DFT results

With hybrid DFT (HSE06), we obtain for NiVO3 (P-1) a largest sphere-integrated Ni moment magnitude of 1.68 μ_B and a largest sphere-integrated V moment magnitude of 0.76 μ_B.
With hybrid DFT (HSE06), we obtain for Pa$_{2}$AgRb$_{2}$Se$_{6}$ (C2/m) a largest sphere-integrated Pa moment magnitude of 0.48 μ_B.
In experiments on Ir2Nd2O7 (Fd-3m), the ordered moment is 0.34 μB (pyrochlore, powder, for Ir). Calculations on Ir$_{2}$Nd$_{2}$O$_{7}$ (Fd-3m) with hybrid DFT (HSE06) (remark: 4f moments left out) yield a largest sphere-integrated Ir moment magnitude of 0.52 μ_B.
Calculations on Mn$_{3}$OF$_{5}$ (P-1) with hybrid DFT (HSE06) yield a largest sphere-integrated Mn moment magnitude of 4.20 μ_B.